Fe3Ni3Sb2As [P-6]
functional: r²SCAN
remark: not the ground state
mean density of states in a window of roughly ±0.2 eV centred on EF: 0.644 states/eV per atom
spin polarization near the Fermi level: -28.52 %
largest local magnetic moment (spin contribution): 2.920 μB

ZrAg5 [P4/mmm]
functional: rev-vdW-DF2
mean density of states in a window of roughly ±0.2 eV centred on EF: 0.480 states/eV per atom

Ge2Te3 [#166]
functional: vdW-DF3-opt1
mean density of states in a window of roughly ±0.2 eV centred on EF: 0.595 states/eV per atom

ZrV2N [P4/nmm]
functional: r2SCAN+SOC
mean density of states in a window of roughly ±0.2 eV centred on EF: 0.796 states/eV per atom

dinickel phosphide [#225]
functional: HSE
mean density of states in a window of roughly ±0.2 eV centred on EF: 0.562 states/eV per atom
⟨vF⟩: 6.515 10⁵ m/s

Ru3RhCo6 [P3m1], +4.5% uniaxial strain along [1-100], other dimensions held
functional: HSEsol
mean density of states in a window of roughly ±0.2 eV centred on EF: 0.454 states/eV per atom
spin polarization near the Fermi level: -12.49 %
largest local magnetic moment (spin contribution): 2.235 μB

Rh5Al, (101) film, about 11 Å thick ({331} on the underlying cubic axes), with Co for the outermost Rh
functional: HSEsol
mean density of states in a window of roughly ±0.2 eV centred on EF: 0.555 states/eV per atom
spin polarization near the Fermi level: -5.62 %
largest local magnetic moment (spin contribution): 2.393 μB

ordered GaSbSe0.5S0.5Te2 [#10]
functional: rVV10
remark: doubtful
mean density of states in a window of roughly ±0.2 eV centred on EF: 0.450 states/eV per atom

MoCo4Ga3 [#123]
functional: r²SCAN
mean density of states in a window of roughly ±0.2 eV centred on EF: 0.591 states/eV per atom
G_Hill: 102.5 GPa
polycrystalline Young's modulus (Hill): 266.6 GPa
elastic constant C11: 343.9 GPa
elastic constant C12: 142.8 GPa
elastic constant C13: 188.9 GPa

HfCrPt6 [P4/mmm]
functional: WC
mean density of states in a window of roughly ±0.2 eV centred on EF: 0.975 states/eV per atom
spin polarization near the Fermi level: 55.35 %
largest local magnetic moment (spin contribution): 2.919 μB

Pt2Ni3Pb4 [#156], at 9 GPa
functional: r2SCAN+SOC
mean density of states in a window of roughly ±0.2 eV centred on EF: 0.463 states/eV per atom

Zr2BiSb [#160], -0.75% uniaxial strain along [0001]
functional: GGA-PBEsol
mean density of states in a window of roughly ±0.2 eV centred on EF: 0.294 states/eV per atom
⟨vF⟩: 3.040 10⁵ m/s
strain energy: 0.269 meV atom⁻¹
applied uniaxial stress (σ > 0 for tension): -0.469 GPa

Sc2Ni6B [Fm-3m]
functional: rMS-RPBEl
mean density of states in a window of roughly ±0.2 eV centred on EF: 0.694 states/eV per atom

K2BaPtO4 [#119], +2% biaxial strain in the (001) plane
functional: r²SCAN
mean density of states in a window of roughly ±0.2 eV centred on EF: 1.408 states/eV per atom
strain energy: 7.519 meV atom⁻¹
mean in-plane stress (negative in compression): 3.352 GPa

MnFe [#187], P-6m2 order with 64% unlike pairs
functional: rev-vdW-DF2
mean density of states in a window of roughly ±0.2 eV centred on EF: 1.149 states/eV per atom
spin polarization near the Fermi level: -22.43 %
largest local magnetic moment (spin contribution): 3.457 μB

rock-salt hafnium mononitride [#225], +1.6% uniaxial strain along [111], other dimensions held
functional: r2SCAN+SOC
mean density of states in a window of roughly ±0.2 eV centred on EF: 0.295 states/eV per atom
⟨vF⟩: 10.87 10⁵ m/s
intraband plasma frequency ωp (isotropic average): 9.057 eV
ab-plane unscreened plasma frequency: 9.061 eV
Drude plasma energy ħω_p along the c axis: 9.050 eV
ρ × λ (directional average): 6.862 10⁻¹⁶ Ω m²
measured: HfN (Fm-3m): plasma energy = 7.3 eV (film, 295 K, Drude-Lorentz fit to published optical spectra), plasma energy = 8.09 eV (film, 295 K, Drude-Lorentz fit to published optical spectra)

PdCu8 [I4/mmm], (100) surface, 11.5 Å film
functional: GGA-PBEsol
remark: doubtful
mean density of states in a window of roughly ±0.2 eV centred on EF: 0.341 states/eV per atom

LaCoPtSi2 [#129]
functional: r2SCAN+rVV10
mean density of states in a window of roughly ±0.2 eV centred on EF: 0.496 states/eV per atom
spin polarization near the Fermi level: 0.83 %
largest local magnetic moment (spin contribution): 0.800 μB

Rb2TaBr6 [#225], on the lattice of K2TaBr6
functional: GGA-PBEsol
mean density of states in a window of roughly ±0.2 eV centred on EF: 0.875 states/eV per atom

Ti2C [Cmcm]
functional: OFR2
mean density of states in a window of roughly ±0.2 eV centred on EF: 0.510 states/eV per atom

Ga3AlN3As [#156], +1.2% shear strain between [1-100] and [11-20]
functional: DFT-LDA
mean density of states in a window of roughly ±0.2 eV centred on EF: 0.133 states/eV per atom
strain energy: 0.534 meV atom⁻¹
shearing stress: 1.061 GPa

CaRu2SiGe [I4mm]
functional: LAK
mean density of states in a window of roughly ±0.2 eV centred on EF: 0.322 states/eV per atom

Ru2GeZn [P4/mmm]
functional: HSE
mean density of states in a window of roughly ±0.2 eV centred on EF: 0.734 states/eV per atom
⟨vF⟩: 4.721 10⁵ m/s
G_Hill: 104.4 GPa
polycrystalline Young's modulus (Hill): 268.4 GPa
elastic constant C11: 360.5 GPa
elastic constant C12: 162.2 GPa

praseodymium cuprate(100) slab [#139], 7.8 Å film
functional: GGA-PBEsol
mean density of states in a window of roughly ±0.2 eV centred on EF: 1.797 states/eV per atom
spin polarization near the Fermi level: 96.90 %
largest local magnetic moment (spin contribution): 1.661 μB